First-principles data

Q: What does rVV10 give for a two-dimensional crystal of NbMn₂S₆ [C2/m] (layer count 2) (remark: doubtful: the cells may differ in a second way, such as a distortion that only some of them made, so their differences needn't come from the stated change)?
A: The cleavage energy is 0.5 J m-2.

Task: estimate the r²SCAN result for SrCoZr2N4 [Cmcm].
Answer: elastic constant C44 85.9 GPa, elastic constant C55 103 GPa and elastic constant C66 84.8 GPa

Task: estimate the SevenNet-0 (machine-learned potential) result for the neutral point defect V_F (site 1 of 3) in BaTiF₅ [C2/c] (42-atom supercell, elemental reference states).
Answer: ΔEf 5.7 eV

Q: What does r2SCAN+U give for SrZnNiF₆ [P3̄1c]?
A: The rms displacement of Sr along c at 298 K is 0.083 Å, the root-mean-square displacement of strontium perpendicular to the c axis at 298 K is 0.104 Å, the rms displacement of Zn along c at 298 K is 0.110 Å, the root-mean-square displacement of zinc perpendicular to the c axis at 298 K is 0.091 Å, the rms displacement of Ni along c at 298 K is 0.103 Å and the root-mean-square displacement of nickel perpendicular to the c axis at 298 K is 0.087 Å.

Task: estimate the r2SCAN+rVV10 with HSE06 band edges result for CdTe(110) on a CaCl₂(110) substrate.
Answer: valence band offset (film relative to the substrate) 3.06 eV and conduction band offset (film relative to the substrate) -2.69 eV

Q: What does r²SCAN give for Ti₃GaB₄ [Pmmm]?
A: The Ti 3d electron count per atom (filled states) is 2.9, the band center ε_3d − EF of occupied Ti states is -2.84 eV, the Ga 4s electron count per atom (filled states) is 1.0, the band center ε_4s − EF of occupied Ga states is -8.11 eV, the Ga 4p electron count per atom (filled states) is 2.3 and the band center ε_4p − EF of occupied Ga states is -4.04 eV.

Q: What does vdW-DF-C09 give for the (010) facet of MoRuGe₄ [P2₁/m] (3.5-Å-thick slab)?
A: The density of states within about 0.2 eV of the Fermi energy is 0.912 states/eV per atom.

Q: What does r²SCAN give for Zn₃MnS₄ [P3m1]?
A: The E_hull is 10 meV per atom, the cohesive energy is 3.44 eV/atom and the ρ_calc is 3.93 g/cm^3.

Task: estimate the r²SCAN result for Ca4SiP [P4/mmm].
Answer: principal component of the electric field gradient at the calcium site -1.06 ×10²¹ V/m², electric field gradient asymmetry η at the calcium nucleus 0.73, modulus of the calcium nuclear quadrupole coupling e²Qq/h 1.05 MHz, frequency of the uppermost Ca NQR line 0.212 MHz, principal component of the electric field gradient at the silicon site 0.48 ×10²¹ V/m² and electric field gradient asymmetry η at the silicon nucleus 0.00

Task: estimate the r2SCAN+rVV10 result for Sc₄Bi₃ [I4̄3d].
Answer: theoretical band gap in the presence of spin-orbit coupling 0.00 eV

Q: What does r²SCAN give for Sr2PtO3 [Immm]?
A: The E_hull is 22 meV per atom, the cohesive energy is 5.23 eV/atom, the ρ_calc is 7.59 g/cm^3 and the E_form (SOC) is -2.258 eV/atom.

Task: estimate the r2SCAN+U result for MgNb₄VO₁₂ [P1].
Answer: elastic constant C24 3.1 GPa, elastic constant C25 0.9 GPa, elastic constant C26 0.2 GPa, elastic constant C34 1.8 GPa, elastic constant C35 -2.4 GPa and elastic constant C36 -0.4 GPa

Task: estimate the r2SCAN with dielectric-dependent hybrid r2SCAN band edges result for an amorphous Ge₃N₄ gate dielectric on GaN(0001) (remark: doubtful; this method missed its lab check).
Answer: valence band offset (barrier for holes) -0.49 eV

Experiment gives Na2Cu(CO3)2·3H2O (P21/c) a volume of 10.18 Å³/atom (293 K, diffraction).
Q: What does r2SCAN+rVV10 give for Na2Cu(CO3)2·3H2O [P21/c]?
A: The volume per atom is 10 Å³/atom.

Task: estimate the r2SCAN+rVV10 result for silver indium sulfide [P3m1].
Answer: ratio of absorption cross-section to particle volume for a small sphere suspended in water at wavelengths of 400 to 700 nm 3.9 μm²/μm³ and ratio of absorption cross-section to particle volume for a small sphere suspended in water at wavelengths of 700 to 1350 nm 2.0 μm²/μm³

Task: estimate the revPBE result for B1 strontium selenide.
Answer: C33 82.9 GPa, C44 21.0 GPa and C66 21.0 GPa

Q: What does r2SCAN+rVV10 give for CrPSe4 [P-1]?
A: The elastic constant C11 is 111 GPa, the elastic constant C12 is 11.3 GPa, the elastic constant C13 is 7.4 GPa, the elastic constant C22 is 25.4 GPa, the elastic constant C23 is 8.5 GPa and the elastic constant C33 is 25.6 GPa.

Task: estimate the r²SCAN result for Sr2Pt3O9 [I23] (at 300 K).
Answer: 50% quantile of the κL-weighted phonon frequency distribution for a 100 nm grain size 54 1/cm and 90% quantile of the κL-weighted phonon frequency distribution for a 100 nm grain size 151 1/cm

Q: What does HSE06+D3(BJ) give for MoOCl4 [I4]?
A: The volume per atom is 23 Å³/atom.

Q: What does PET-OMat-S (machine-learned potential) give for a neutral S vacancy (next to 1 Cd and 3 Zn) in Cd2Zn3S3Se2 [Cm] (30-atom cell, from the pure elements)?
A: The ΔEf is 2.9 eV.

Task: estimate the r²SCAN result for CsSb(SO₄)₂ [P2₁2₁2₁].
Answer: K0 22 GPa

Task: estimate the r2SCAN+rVV10 result for glassy Si₀.₃₈C₀.₃₈H₀.₂₄ (ρ = 2.109 g/cm³) (remark: a learned potential made the glass; this method failed its lab check; its conductivities tend to be low).
Answer: Allen–Feldman κ at 100 K 0.350 W/mK, Allen–Feldman κ at 150 K 0.533 W/mK, Allen–Feldman κ at 200 K 0.664 W/mK, Allen–Feldman κ at 250 K 0.758 W/mK, Allen–Feldman κ at 400 K 0.912 W/mK and Allen–Feldman κ at 500 K 0.962 W/mK

Task: estimate the r2SCAN+rVV10 result for CsGeTaS₅ [P1̄].
Answer: elastic constant C45 -1.0 GPa, elastic constant C46 -0.4 GPa and elastic constant C56 -4.0 GPa

Q: What does HSE06 give for Pb3Sc4O9 [R3] (remark: doubtful: it includes the strain energy of another functional's geometry)?
A: The E_f is -2.6 eV/atom.

Task: estimate the r2SCAN+U result for the (110) facet of nickel molybdate [Cmcm] (O-terminated, with Mo and 3 O beneath, from the bulk band edges).
Answer: surface ionization potential (IP) 9.7 eV

Q: What does r²SCAN give for La₃NiIn₅ [P6̄2m]?
A: The modulus of rigidity (G) is 34.9 GPa, the Young's modulus of elasticity is 87.8 GPa, the Poisson's ratio σ is 0.26, the ρ_calc is 7.30 g/cm^3, the bulk modulus of elasticity is 60.5 GPa and the universal anisotropy index (5G_V/GR + KV/KR − 6) is 0.57.

Q: What does r2SCAN+D3(BJ) give for La₃Al₁₅Zr₅O₃₇ [Cc] (remark: doubtful: the cell isn't fully relaxed)?
A: The electron effective mass is 5.55 m0.

Q: What does r²SCAN give for TaIr₃In₂ [P4/mmm]?
A: The Ta 5d electron count per atom (filled states) is 3.8, the band center ε_5d − EF of occupied Ta states is -3.48 eV, the Ir 5d electron count per atom (filled states) is 8.1, the band center ε_5d − EF of occupied Ir states is -3.00 eV, the In 5s electron count per atom (filled states) is 1.0 and the band center ε_5s − EF of occupied In states is -7.20 eV.

Experiment gives NbO (Pm-3m) a superconducting temperature of 1.2 K (NaCl-related, ordered vacancies).
Task: estimate the r²SCAN result for niobium monoxide [Pm3̄m].
Answer: λe-ph 0.52, Σλ_ν/λ for the three lowest phonon branches (ν = 1–3) 28 %, SC transition temperature (Tc) 2.4 K, superconducting critical temperature Tc (anisotropic calculation) 3.2 K, superconducting transition temperature from the McMillan formula 2.6 K and Tc (Allen-Dynes) 2.7 K

Task: estimate the GGA-PBEsol result for CaNbB₄ [P6/mmm].
Answer: volume per atom 10 Å³/atom

Q: What does r²SCAN give for ScPd₄Sb [C2/m]?
A: The resistivity–mean free path product along the worst axis is 19.5 ×10⁻¹⁶ Ω m².

Task: estimate the r2SCAN+rVV10 result for ReTeSeCl₄ [I4̄].
Answer: average net Bader charge per Re atom 0.92 e, average net Bader charge per Te atom 1.22 e, average net Bader charge per Se atom -0.16 e and average net Bader charge per Cl atom -0.49 e